Computed values

## Cr₂Ir [Fd3̄m], -0.5% biaxial strain in the (001) plane
HSE06 hybrid DFT results
volume: 11.9 Å³ per atom

## GeSiO₄ [I4̄], at 600 K
r2SCAN meta-GGA results
frequency below which heat is carried (50%): 97 cm-1
frequency below which heat is carried (90%): 218 cm-1

## CsKLuInCl6 [R3]
TASK results
computed band gap: 5.10 eV

## CdAl₄Sb₄S [R3m]
r2SCAN+rVV10 results
remark: without LO-TO splitting
top optical phonon: 441 cm⁻¹

## TiMoC₂(101̄4) surface [R3̄m], outermost layer TiMoC₂, subsurface TiMoC₂
r2SCAN meta-GGA results
surface energy: 1.43 J/m²

## Au2Bi on ZnO(000-1)
r2SCAN with HSE06 band edges results
remark: this method failed its lab check
electron barrier: 0.17 eV
hole barrier: 2.33 eV

## TaPt₅Zn₄ [P4/mmm]
r2SCAN meta-GGA results
field gradient's asymmetry (Ta): 0.00

## scheelite-type ScVO₄ [I4₁/a], v_Sc center
HSE06 hybrid DFT results
transition level above valence band (-1/-3): 1.43 eV
transition level below conduction band (-1/-3): 2.55 eV

## Ag₃Se₂ [P4̄2₁m]
r2SCAN meta-GGA results
remark: metallic, and in good metals electrons carry most of the heat
bulk over shear modulus: 5.68
longitudinal sound speed: 3.26 km/s
transverse sound speed: 1.23 km/s
mean sound speed: 1.40 km/s
Debye temperature: 146 K
minimum lattice thermal conductivity: 0.39 W/(m K)

## Ge₂SeTe [Pmn2₁], +2.4% biaxial strain in the (010) plane
r2SCAN+rVV10 results
hole mass (harmonic mean over directions): 0.348 m_e
energy relative to the unstrained cell: 6.921 meV/atom
mean in-plane stress, positive in tension: 1.774 GPa

## YSc₂Sn [P4/mmm]
r2SCAN meta-GGA results
mean interband ε2 from 800 to 2500 nm: 26

## orthorhombic SiSe2 [Ibam], B on Si's site
r2SCAN+rVV10 with HSE06 band edges results
transition level above valence band (0/-1): 0.90 eV
transition level below conduction band (0/-1): 1.72 eV

## K₄AgPu₃S₈ [C2/m]
r2SCAN+rVV10 results
states at the Fermi level per eV per atom of its element (Ag 4d): 0.083
states at the Fermi level per eV per atom of its element (Pu 6d): 0.078
states at the Fermi level per eV per atom of its element (Pu 5f): 2.32
states at the Fermi level per eV per atom of its element (S 3p): 0.064

## Ni (100)/single-layer SnO contact
r2SCAN+rVV10 with HSE06 band edges results
remark: this method failed a lab check: a barrier's change between two contacts, against spectra
electron barrier: 1.811 eV
hole barrier: 2.177 eV

## BaMg3TiN4 [Cm], Mg on Ti's site
r2SCAN with HSE06 band edges results
remark: further charges may be stable
emission width at 300 K (electron capture at charge -1): 0.40 eV

## Rb₂TlAsF₆ [R3]
r2SCAN meta-GGA results
mean Bader basin volume (Rb): 27.6 Å³
mean Bader basin volume (Tl): 30.3 Å³
mean Bader basin volume (As): 13.4 Å³
mean Bader basin volume (F): 16.5 Å³

## CsRb₂Sb₂Cl₉ [P3̄m1]
r2SCAN+rVV10 results
mean Bader basin volume (Cs): 39.0 Å³
mean Bader basin volume (Rb): 30.3 Å³
mean Bader basin volume (Sb): 18.0 Å³
mean Bader basin volume (Cl): 33.3 Å³

## Ni₃Be₂Si₂ [R3m]
r2SCAN meta-GGA results
unscreened plasma energy of free electrons: 5.86 eV
least unscreened plasma energy over polarisations: 4.86 eV
lowest plasmon: 21.03 eV
plasmonic quality −ε1/ε2 at 633 nm: 0.72
sunlight absorbed by an opaque piece: 38 %
daylight through a 10 nm film: 41 %

## junction between AlP and AlP₀.₄₃₇₅As₀.₅₆₂₅, (001) orientation, at the in-plane lattice constant of AlP
HSE06 with spin–orbit coupling results
electron barrier from the first layer into the second: 0.053 eV
hole barrier from the first layer into the second: -0.450 eV
computed first layer's gap: 2.250 eV
computed second layer's gap: 1.853 eV

## Cu3Au-type CrPt₃
PBE+D3 results
spin moment of Cr: 2.67 μB
spin moment of Pt: 0.04 μB
measured: ordered moment 2.88 μB (for Cr, polarized neutron diffraction), ordered moment 0.27 μB (Cu3Au (L1_2) type, for Pt, 298 K, antiparallel to Cr moment, neutron diffraction)

## BaRu₂Xe₅F₂₂ [Fmmm]
r2SCAN meta-GGA results
density: 4.12 g/cm³

## K₂SiS₄ [C2/m]
r2SCAN+rVV10 shifted to the HSE06 gap results
onset of direct absorption at 1 per μm: 3.95 eV
computed onset above band gap: 0.54 eV
onset of direct absorption at 10 per μm: 4.14 eV
direct absorption at 589 nm: 0.00 per μm
efficiency of an ideal solar cell 0.5 μm thick by direct absorption: 0.2 %

## FeCo₂ [Cmmm]
r2SCAN meta-GGA results
width of hyperbolic range: 0.00 eV
mean interband ε2 from 800 to 2500 nm: 18

## Hf2TcRu [Fm-3m]
r2SCAN meta-GGA results
interband ε2 (0.5 eV): 14
interband ε2 (0.75 eV): 10
interband ε2 (1 eV): 7.7
interband ε2 (1.25 eV): 7.3
interband ε2 (1.5 eV): 6.1
interband ε2 (2 eV): 16

## a-Al₂O₃/ScZn interface
r2SCAN with HSE06 band edges results
remark: a learned potential made the glass; doubtful
hole barrier: 4.758 eV

## NaLi₃Si₆ [Pnma], holes
HSE06 with spin–orbit coupling results
highest power factor over relaxation time (300 K): 3.6 ×10¹⁰ W/(m K² s)
highest power factor over relaxation time (600 K): 9.0 ×10¹⁰ W/(m K² s)

## Cm₂CF₂ [P3̄m1]
r2SCAN meta-GGA results
largest spin moment within a sphere: 6.50 μB

## Nb5Cr4Fe [P4/mmm]
r2SCAN meta-GGA results
site moments (Fe): -1.52 μB

## La₂MgTeSe₃ [Pnma], Ca_La center
the study of a defect (r2SCAN, along one configuration coordinate) results
width of the defect's emission band at half its height, at 300 K: 0.37 eV
defect's Huang-Rhys factor: 22.7

## V₄CN [C2/m]
r2SCAN, from the Fermi surface results
mean plasma frequency: 4.10 eV

## Al₂O₃–HfO₂–SiO₂ glass (36.1 mol% Al₂O₃, 49 mol% HfO₂, 15 mol% SiO₂)
r2SCAN+rVV10 results
remark: a learned potential made the glass; this method failed its lab check; its conductivities tend to be low
Allen-Feldman thermal conductivity (600 K): 1.08 W/(m K)

## cubic BAs [F-43m]
BEEF-vdW results
volume: 14.0 Å³ per atom
measured: volume 13.63 Å³/atom (diffraction)